Ce2USe3S3 [P-62m]
functional: r2SCAN meta-GGA
E_above_hull: 43 meV per atom
crystal binding energy relative to isolated atoms: 5.21 eV atom⁻¹
density of states at the Fermi level: 1.07 per eV per atom
unrenormalised electronic heat capacity coefficient: 22.77 mJ/(mol K²)
density: 7.02 g/cm³
formation enthalpy with spin-orbit coupling: -1.907 eV atom⁻¹

ScZr3Sb2 [I4mm]
functional: r2SCAN meta-GGA
E_above_hull: 0.0 meV per atom
crystal binding energy relative to isolated atoms: 5.16 eV atom⁻¹
density of states at the Fermi level: 0.92 per eV per atom
unrenormalised electronic heat capacity coefficient: 13.02 mJ/(mol K²)
density: 6.82 g/cm³
formation enthalpy with spin-orbit coupling: -0.790 eV atom⁻¹

MoSe3 [P6_322]
functional: PBEsol+DMFT
electronic specific heat coefficient C_el/T: 5.304 mJ/(mol K²)

La2Zn3P4 [Pmn21]
functional: PET-MAD, harmonic, on a structure that the potential relaxed and DFT didn't
edge ratio ν_high/ν_low of the lowest-lying vibrational band gap predicted by an ML potential (1 for a gapless spectrum): 1.03
E_ZP (ML potential): 33.0 meV per atom
vibrational entropy at 298 K from a machine-learning potential: 300.6 J/(mol K)

Ta2TiWCo8 [P-4m2]
functional: PBEsol+DMFT
electronic specific heat coefficient C_el/T: 79.82 mJ/(mol K²)

AgRuRh2Co2 [Pmm2], (1+1) SL
functional: PBEsol+DMFT
electronic specific heat coefficient C_el/T: 47.592 mJ/(mol K²)

Ga2AlP2As [Cm]
functional: r2SCAN meta-GGA
lowest zone-centre optic mode frequency (negative when imaginary): 95.53 cm⁻¹
directionally averaged linear coefficient of thermal expansion (CTE) at room temperature: 4.522 ppm/°C
macroscopic Grüneisen parameter at room temperature: 0.665
C_p at room temperature: 131.10 J/(mol K)
entropy at 298.15 K: 157.08 J/(mol K)

Mg2HfFeRh4 [P4/mmm]
functional: r2SCAN meta-GGA
E_above_hull: 12 meV per atom
crystal binding energy relative to isolated atoms: 5.18 eV atom⁻¹
density of states at the Fermi level: 0.19 per eV per atom
unrenormalised electronic heat capacity coefficient: 3.60 mJ/(mol K²)
density: 9.71 g/cm³
formation enthalpy with spin-orbit coupling: -0.656 eV atom⁻¹

Ru2PtNi [Pmmm]
functional: PBEsol+DMFT
electronic specific heat coefficient C_el/T: 17.236 mJ/(mol K²)

CaAg3Zn2 [Cmcm]
functional: r2SCAN meta-GGA
E_above_hull: 36 meV per atom
crystal binding energy relative to isolated atoms: 2.45 eV atom⁻¹
density of states at the Fermi level: 0.37 per eV per atom
unrenormalised electronic heat capacity coefficient: 5.22 mJ/(mol K²)
density: 6.90 g/cm³

La6P2SeS3 [C2/m]
functional: r2SCAN+rVV10
E_above_hull: 8 meV per atom
crystal binding energy relative to isolated atoms: 5.96 eV atom⁻¹
density of states at the Fermi level: 0.40 per eV per atom
unrenormalised electronic heat capacity coefficient: 11.2 mJ/(mol K²)
density: 5.59 g/cm³

ScRuSi [Pnma], spin-orbit: if heavy
functional: r2SCAN with the coupling to phonons
r2SCAN electronic specific heat coefficient γ, including any spin-orbit correction: 10.33 mJ/(mol K²)
experiment: Sommerfeld coefficient 12.09 mJ/(mol K²) (from 1.8 to 6 K, from the heat capacity, on a polycrystal)

HfNb2WP4 [Pmm2]
functional: PBEsol+DMFT
electronic specific heat coefficient C_el/T: 7.760 mJ/(mol K²)

a-Ti0.75La0.25O1.875
functional: r2SCAN+rVV10
remark: a learned potential made the glass
S_vib(300 K): 2.30 k_B per atom
zero-point energy: 70.0 meV per atom

Ir4NiSi2 [R-3m], (0001)-plane biaxial strain: +4.5%, cell clamped out of plane
functional: PBEsol+DMFT
electronic specific heat coefficient C_el/T: 12.523 mJ/(mol K²)

Ni5SbTe2 [I4/mmm]
functional: PBEsol+DMFT
electronic specific heat coefficient C_el/T: 15.520 mJ/(mol K²)

La2Ag3Sn6 [Cmcm]
functional: r2SCAN meta-GGA
E_above_hull: 0.0 meV per atom
crystal binding energy relative to isolated atoms: 3.71 eV atom⁻¹
density of states at the Fermi level: 0.39 per eV per atom
unrenormalised electronic heat capacity coefficient: 10.0 mJ/(mol K²)
density: 7.65 g/cm³
formation enthalpy with spin-orbit coupling: -0.434 eV atom⁻¹

Mg2AuGa [Fm-3m]
functional: r2SCAN meta-GGA
E_above_hull: 49 meV per atom
crystal binding energy relative to isolated atoms: 2.78 eV atom⁻¹
density of states at the Fermi level: 0.31 per eV per atom
unrenormalised electronic heat capacity coefficient: 2.92 mJ/(mol K²)
density: 7.32 g/cm³
formation enthalpy with spin-orbit coupling: -0.364 eV atom⁻¹

HfSe2 [R-3m]
functional: r2SCAN+rVV10
Cv (T = 50 K): 26.7 J/(mol K)
Cv (T = 100 K): 53.1 J/(mol K)
Cv (T = 200 K): 68.1 J/(mol K)
Cv (T = 298 K): 71.7 J/(mol K)
Cv (T = 600 K): 74.1 J/(mol K)
Cv (T = 1000 K): 74.4 J/(mol K)

Y6As2PTe3 [C2/m]
functional: r2SCAN+rVV10
E_above_hull: 12 meV per atom
crystal binding energy relative to isolated atoms: 5.40 eV atom⁻¹
density of states at the Fermi level: 0.35 per eV per atom
unrenormalised electronic heat capacity coefficient: 10.0 mJ/(mol K²)
density: 5.76 g/cm³
formation enthalpy with spin-orbit coupling: -1.788 eV atom⁻¹

half-Heusler ScNiBi [F-43m]
functional: PET-OMAD-S (machine-learned potential)
lowest zone-centre optic mode frequency (negative when imaginary): 175.2 cm⁻¹
directionally averaged linear coefficient of thermal expansion (CTE) at room temperature: 11.27 ppm/°C
macroscopic Grüneisen parameter at room temperature: 1.583
C_p at room temperature: 71.88 J/(mol K)
entropy at 298.15 K: 102.12 J/(mol K)

ScZr2Ni3Al3 [Amm2]
functional: r2SCAN meta-GGA
E_above_hull: 0.0 meV per atom
crystal binding energy relative to isolated atoms: 5.13 eV atom⁻¹
density of states at the Fermi level: 0.48 per eV per atom
unrenormalised electronic heat capacity coefficient: 10.17 mJ/(mol K²)
density: 5.66 g/cm³

NbRhBi [F-43m]
functional: PBEsol+DMFT
electronic specific heat coefficient C_el/T: 18.189 mJ/(mol K²)

SrMg2Sn [P4/nmm]
functional: r2SCAN meta-GGA
E_above_hull: 117 meV per atom
crystal binding energy relative to isolated atoms: 2.50 eV atom⁻¹
density of states at the Fermi level: 0.20 per eV per atom
unrenormalised electronic heat capacity coefficient: 1.88 mJ/(mol K²)
density: 3.55 g/cm³
formation enthalpy with spin-orbit coupling: -0.385 eV atom⁻¹

TaVB3 [Cmcm]
functional: r2SCAN, harmonic, at constant volume
r²SCAN-calculated harmonic lattice heat capacity C_v at 298 K: 81.5 J/(mol K)

Ti2CuGe2 [C2/m]
functional: r2SCAN meta-GGA
E_above_hull: 70 meV per atom
crystal binding energy relative to isolated atoms: 4.69 eV atom⁻¹
density of states at the Fermi level: 0.54 per eV per atom
unrenormalised electronic heat capacity coefficient: 6.40 mJ/(mol K²)
density: 6.69 g/cm³

Pd7Se2 [P2_1/c]
functional: r2SCAN meta-GGA
E_above_hull: 17 meV per atom
crystal binding energy relative to isolated atoms: 3.92 eV atom⁻¹
density of states at the Fermi level: 0.47 per eV per atom
unrenormalised electronic heat capacity coefficient: 10.08 mJ/(mol K²)
density: 10.54 g/cm³

a-SiAlOxNy (Si:Al = 83:17, O:N = 95:5)
functional: r2SCAN+rVV10
remark: a learned potential made the glass
S_vib(300 K): 1.64 k_B per atom
zero-point energy: 103 meV per atom

ordered GaAs0.25P0.75 [Cm]
functional: r2SCAN meta-GGA
directionally averaged linear coefficient of thermal expansion (CTE) at room temperature: 4.934 ppm/°C
macroscopic Grüneisen parameter at room temperature: 0.704
C_p at room temperature: 44.34 J/(mol K)
entropy at 298.15 K: 54.60 J/(mol K)

LaCo2SiC [Cmcm]
functional: r2SCAN meta-GGA
E_above_hull: 76 meV per atom
crystal binding energy relative to isolated atoms: 5.51 eV atom⁻¹
density of states at the Fermi level: 0.34 per eV per atom
unrenormalised electronic heat capacity coefficient: 4.00 mJ/(mol K²)
density: 6.93 g/cm³

SrCaLa2Co [P4/mmm]
functional: r2SCAN meta-GGA
E_above_hull: 124 meV per atom
crystal binding energy relative to isolated atoms: 3.21 eV atom⁻¹
density of states at the Fermi level: 0.94 per eV per atom
unrenormalised electronic heat capacity coefficient: 11.05 mJ/(mol K²)
density: 4.26 g/cm³

RuRhCo6 [Pmm2], -1% (001) biaxial strain
functional: PBEsol+DMFT
electronic specific heat coefficient C_el/T: 94.88 mJ/(mol K²)